First-principles data

In the lab, Cu3TaS4 (P-43m) shows a refractive index of 2.45 (film, at 477 nm, optical interference fringes). HSE06 predicts that sulvanite-type copper tantalum sulfide has an electronic permittivity of 5.23, a refractive index of 2.29, a birefringence of 0.000, a reflectance below the gap of 0.153 and an electronic polarisability of 23.2 Å³ per formula unit.

In experiments on LiIO3 (P63), the electronic permittivity is 3.61 (in the basal plane, measured optical dielectric tensor). r2SCAN gives LiIO3 (P63) an electronic permittivity of 3.43.

r2SCAN predicts that triclinic Li₃BP₂O₈ (P1̄) has an electronic permittivity of 2.48, an ionic permittivity of 4.06, a refractive index of 1.57, a birefringence of 0.042, a reflectance below the gap of 0.050 and an electronic polarisability of 11.0 Å³ per formula unit.

HSE06 gives Mg2CoV2O8 (Cmce) an electronic permittivity of 3.87, a refractive index of 1.97, a birefringence of 0.098, a reflectance below the gap of 0.106 and an electronic polarisability of 16.7 Å³ per formula unit.